Calculated properties

At the HSE06+D3 level, LuGeSe3 in P21/c shows a volume per atom of 23.2 Å³/atom.

According to r2SCAN+rVV10, CaGa2Te4 in Cccm (remark: without LO-TO splitting) has a top zone-centre optical mode of 242 cm⁻¹.

At the r2SCAN level, CoPtSe4 in P2/m, No. 10 shows a DOS within ~0.2 eV of EF of 0.287 states/eV per atom.

According to r2SCAN, RaLaCo2O5 in C2/m has a Curie transition temperature of 232 K, a TMF of 407 K, a θCW of -437 K and an energy width of the spin-wave spectrum of 87 meV.

At the r2SCAN level, Al4Ir3La2Ni in P-4m2, No. 115 shows a volume per atom of 18.6 Å³/atom.

According to r2SCAN0, zirconium tetrafluoride (ZrF4) in Fdd2, No. 43 has a calculated direct gap Eg,dir of 9.650 eV.

At the r2SCAN shifted to the HSE06 gap level, BaDy2O5Pd in P4/mbm, No. 127 shows a long-wavelength refractive index of 2.15, an ε_inf of 4.61, an optical constant n at 589 nm of 2.20, a long-wavelength birefringence of 0.084, an optical birefringence at 589 nm of 0.101 and a νd of 29.

At the WC level, VW in Fd-3m (-0.75% biaxial strain in the (111) plane) shows a DOS within ~0.2 eV of EF of 0.897 states/eV per atom and a ⟨vF⟩ of 5.099 10⁵ m/s.

According to r2SCAN, Co3Mg2MnS8 in R-3m, No. 166 has a nearest-neighbour bond length d(Co–S) of 2.29 angstrom, a nearest-neighbour bond length d(Mg–S) of 2.40 angstrom and a nearest-neighbour bond length d(Mn–S) of 2.42 angstrom.

According to r2SCAN, Ge3MnSr in P6_3/mmc, No. 194 has an avg. Im ε_inter for λ from 800 to 2500 nm of 27.

According to r2SCAN+rVV10, As5MgSn4 in P3m1, No. 156 has a N(EF) with SOC of 0.11 per eV per atom.

At the r2SCAN level, AlCr3S8V in R3m, No. 160 shows a DOS effective mass md* of the conduction band of 3.5 m_e, an effective DOS Nc (T = 300 K) of 1.6e+20 cm⁻³, a spacing of the two lowest conduction bands in the spin channel of the CBM of 0.16 eV, a hole effective mass mp* of 13 m_e, a mh* (DOS) of 9.0 m_e and a 300 K effective density of valence-band states NV of 6.7e+20 cm⁻³.

According to r2SCAN, YPtCuGe2 in I-4m2 has a modulus of elasticity in shear of 44.9 GPa, a modulus of elasticity in tension of 120 GPa, a Poisson's ratio of 0.34, a mass per unit volume of 9.33 g/cc, a hydrostatic bulk modulus of 124 GPa and a universal anisotropy index A^U of 0.29.

At the r2SCAN level, B2ClO4Yb in P-1, No. 2 shows a hole effective mass at 7° from the b axis of 1.1 m_e and an effective mass of holes at 7° to the bc-plane normal of 19 m_e.

At the r2SCAN+rVV10 level, AgBr3CsK in P2_1/m, No. 11 shows a distance to the convex hull of 39 meV per atom, a cohesive energy of 3.01 eV atom⁻¹ and a mass per unit volume of 3.91 g/cc.

According to HSE06, AgKS2SeZr in P2_1/m, No. 11 has a calculated Eg^dir of 1.17 eV and a calculated band gap including spin-orbit coupling of 1.09 eV.

According to r2SCAN, InO8V2Y in I-4m2, No. 119 has an ordinary refractive index of 2.005 and a refractive index nc (E ∥ c) of 2.167.

At the r2SCAN level, WV3O8 in Cmmm (-2% biaxial strain in the (001) plane) shows a net magnetic moment μ of 0.42 μ_B/atom.

At the r2SCAN level, RuIrF6 in P312 shows a mean on-site force constant Φii of Ru of 499 N/m, a mean on-site force constant Φii of Ir of 596 N/m and a mean on-site force constant Φii of F of 167 N/m.

As measured, Zn0.5Cd0.5Se (alloy, F-43m) has a band gap of 2.1 eV (experimental value quoted from Adachi's 2009 compilation). According to vdW-DF3-opt1, ordered Zn0.5Cd0.5Se in P3m1, No. 156 (1/1 superlattice) has a calculated E_gap of 0.51 eV.

At the evGW0@r2SCAN level, a neutral O vacancy (4-fold site) in Ba3SiO5 in P-43m (36-atom cell) shows a calculated widest gap in the density of states around EF of 3.872 eV and a calculated HOMO-LUMO energy gap ΔEHL of 3.872 eV.

At the evGW@r2SCAN level, Br2F2PdRb2 in Pmm2, No. 25 shows a calculated E_gap of 5.13 eV.

At the r2SCAN and PBEsol+U level, ZnMnSe2 in P3m1 shows a longitudinal e_max of 0.12 C m⁻², a maximum longitudinal piezoelectric strain coefficient of 2.9 pC/N, a largest shear component of the piezoelectric strain tensor of 5.2 pC/N, a magnitude of the hydrostatic piezoelectric coefficient dh of 0.5 pC/N, a max. longitudinal piezo voltage constant g of 34.2 mV m/N and a max. thickness-mode k² of 0.2 %.

According to PBEsol+D3(BJ), CdPbSeTe in P4/nmm, No. 129 (remark: doubtful: the result may owe much to the strain of another method's geometry) has a R at 589 nm of 61.09 %, an optical constant n at 589 nm of 4.869 and an extinction coefficient κ (λ = 589 nm) of 3.952.